crystal	space group	system	method	result	observed
MgCd3Te4	P-43m	Te migration by the interstitial mechanism, path: the easiest	HSE06 on a learned potential's paths	migration barrier 0.13 eV	-
Pm-3n Mo3Ga(100) on Fm-3m LaSb(100)	-	-	r2SCAN+rVV10	work of separation 1.89 J/m²; shortest distance across 2.55 Å; contact potential -0.02 eV	-
MnO5SrV	No. 15	-	r2SCAN+U	lead of the best altermagnetic order over the best other -1.9 meV per magnetic atom	-
Cl3Fe	No. 149	at 600 K	r2SCAN+U+rVV10	lattice thermal conductivity 1.7 W/(m K); isotopically pure lattice thermal conductivity 1.7 W/(m K); lattice thermal conductivity in 100 nm grains 1.5 W/(m K); lattice thermal diffusivity 0.98 mm²/s; isochoric heat capacity 1.75 MJ/(m³ K); heat capacity weighted anharmonic linewidth percent of frequency 6.6	-
Cu(111) with a TaNi3(100) overlayer	-	-	r2SCAN+rVV10	work of separation 4.35 J/m²; shortest distance across 2.50 Å; contact potential 0.0185 eV	-
CNiPtY2	No. 123	-	r2SCAN	absorption of a small sphere in water (400 to 700 nm) 20 μm²/μm³; absorption of a small sphere in water (700 to 1350 nm) 6.5 μm²/μm³	-
MgLu3O	Pm-3m	-	PBEsol	longitudinal speed of sound in a polycrystal 4.110 km/s; transverse speed of sound in a polycrystal 2.464 km/s; elastic Debye temperature 298.2 K	-
Fe4CoAl	P3m1	-	r2SCAN	largest atomic moment 2.86 μB; magnetisation 1.97 T; size of the spin polarisation at Fermi level 49 %; lead of parallel spins over the best other order 85 meV per magnetic atom	-
AlI3	No. 14	on the r2SCAN+rVV10 structure	RPA	energy of formation -0.83 eV per atom	formation enthalpy = -72.8 kcal/mol (298 K)
Cu3MgZn3	No. 176	-	r2SCAN	states at the Fermi level per eV per atom of its element (Cu 3d) 0.075; states at the Fermi level per eV per atom of its element (Zn 3d) 0.007	-
Cu3Te4Zr	No. 215	-	r2SCAN+rVV10	absorption of a small sphere in water (400 to 700 nm) 5.9 μm²/μm³; absorption of a small sphere in water (700 to 1350 nm) 6.0 μm²/μm³	-
DyPd2In	Fm-3m	-	MACE-MPA-0 (machine-learned potential)	volume 19.7 Å³ per atom	volume = 18.97 Å³/atom (diffraction)